Computed values

We ran PBEsol on bismuth orthotantalate (#88) (remark: without LO-TO splitting) and found that its highest optical phonon frequency at Γ is 789 cm-1.
When BiNa3O3 (#217) is calculated with r²SCAN (remark: without LO-TO splitting), the highest optical phonon frequency at Γ is 630 cm-1.
We ran r²SCAN on WSrCd2O6 (#12) (remark: without LO-TO splitting) and found that its highest optical phonon frequency at Γ is 808 cm-1.
We ran PET-OMat-S+D3(BJ) (machine-learned potential) on Al3W3Nb2TaTi3 (#44) (-1% biaxial strain in the (001) plane) (remark: without LO-TO splitting) and found that its highest optical phonon frequency at Γ is 348 cm-1.
We ran PBEsol on RbK2NaBr4 (P2/m) (+3% biaxial strain in the (001) plane, other dimensions held) (remark: without LO-TO splitting) and found that its highest optical phonon frequency at Γ is 134 cm-1.
We ran r²SCAN on Ta3Pt4Cu (Pmmm) (on the lattice of Ta3Ru4Cu) (remark: without LO-TO splitting) and found that its highest optical phonon frequency at Γ is 254 cm-1.
When aluminium nitride (#216) is calculated with SCAN (remark: without LO-TO splitting), the highest optical phonon frequency at Γ is 670 cm-1. Measurements on AlN (F-43m) find a highest zone-centre phonon of 646 cm⁻¹ (film, infrared spectroscopic ellipsometry).
When ZnPd5 (#12) is calculated with PET-OMat-S (machine-learned potential) (remark: without LO-TO splitting), the highest optical phonon frequency at Γ is 212 cm-1.
When Ag2PSe4 (I-42m) is calculated with SevenNet-l3i5 (machine-learned potential) (remark: doubtful: it relaxed to a cell whose proportions differ from the given one's by over 8%; without LO-TO splitting), the highest optical phonon frequency at Γ is 372 cm-1.
When AlGaMnSe4 (#82) is calculated with r²SCAN+rVV10 (remark: without LO-TO splitting), the highest optical phonon frequency at Γ is 365 cm-1.
When Al5AgNi2 (#3) is calculated with EAM (force field) (remark: without LO-TO splitting), the highest optical phonon frequency at Γ is 315 cm-1.
When Ni3Pt5 (#65) is calculated with MACE-MPA-0 (machine-learned potential) (remark: without LO-TO splitting), the highest optical phonon frequency at Γ is 208 cm-1.
When Mg2CaSb2 (#164) is calculated with r²SCAN+rVV10 (remark: without LO-TO splitting), the highest optical phonon frequency at Γ is 252 cm-1.
When MnTiTe4 (#164) (+2.25% shear strain between [11-20] and [0001]) is calculated with rVV10 (remark: without LO-TO splitting), the highest optical phonon frequency at Γ is 258 cm-1.
When Sc4Ru (I4/m) is calculated with r²SCAN (remark: without LO-TO splitting), the highest optical phonon frequency at Γ is 264 cm-1.
When CdSnSbP (Cc) is calculated with r²SCAN+rVV10 (remark: without LO-TO splitting), the highest optical phonon frequency at Γ is 323 cm-1.
We ran PET-OMAD-S (machine-learned potential) on Sc3N2 (#164) (remark: without LO-TO splitting) and found that its highest optical phonon frequency at Γ is 534 cm-1.
We ran PBEsol on L12 Pd3Pt (-3% biaxial strain in the (001) plane, other dimensions held) (remark: without LO-TO splitting) and found that its highest optical phonon frequency at Γ is 260 cm-1.
We ran PBEsol on ZnRhMg (#38) (+3% biaxial strain in the (100) plane) (remark: without LO-TO splitting) and found that its highest optical phonon frequency at Γ is 332 cm-1.
We ran PET-OMat-S (machine-learned potential) on Au2PtBa3P3 (#155) (remark: without LO-TO splitting) and found that its highest optical phonon frequency at Γ is 287 cm-1.
When Ti2MnS6 (#164) is calculated with r²SCAN+U+rVV10 (remark: without LO-TO splitting), the highest optical phonon frequency at Γ is 409 cm-1.
We ran PBEsol on PdAu4 (Immm) (remark: without LO-TO splitting) and found that its highest optical phonon frequency at Γ is 171 cm-1.
We ran SG4 on Ag2In2S3Te (C2) (remark: without LO-TO splitting) and found that its highest optical phonon frequency at Γ is 302 cm-1.
We ran PBEsol on SnLaSbS6 (#149) (remark: without LO-TO splitting) and found that its highest optical phonon frequency at Γ is 331 cm-1.
We ran r²SCAN on germanium(IV) nitride (#159) (remark: without LO-TO splitting) and found that its highest optical phonon frequency at Γ is 900 cm-1. Measurements on Ge3N4 (Fd-3m) find a highest zone-centre phonon of 856 cm⁻¹ (powder, Raman spectroscopy).
We ran r²SCAN+U on rutile-type ferrous fluoride (remark: without LO-TO splitting) and found that its highest optical phonon frequency at Γ is 503 cm-1. In the lab, FeF2 (P42/mnm) shows a highest zone-centre phonon of 494 cm⁻¹ (Raman).
We ran PET-MAD-S 1.6 (machine-learned potential) on HfMgF6 (#148) (on the lattice of MgTiF6) (remark: without LO-TO splitting) and found that its highest optical phonon frequency at Γ is 644 cm-1.
When ordered Ga0.5Al0.5P (#11) is calculated with r²SCAN (remark: without LO-TO splitting), the highest optical phonon frequency at Γ is 465 cm-1.
We ran PET-OMat-S (machine-learned potential) on SnPb2CaTe4 (#10) (-1.2% uniaxial strain along [001]) (remark: without LO-TO splitting) and found that its highest optical phonon frequency at Γ is 157 cm-1.
We ran MACE-MPA-0 (machine-learned potential) on PtIr2Sc4 (#166) (remark: without LO-TO splitting) and found that its highest optical phonon frequency at Γ is 237 cm-1.
When Al4NP2As (#115) (on the lattice of Ga4NP2As) is calculated with PBEsol (remark: without LO-TO splitting), the highest optical phonon frequency at Γ is 502 cm-1.
When Cd4MgS2Se3 (#44) (+1.5% biaxial strain in the (001) plane) is calculated with PBEsol (remark: without LO-TO splitting), the highest optical phonon frequency at Γ is 324 cm-1.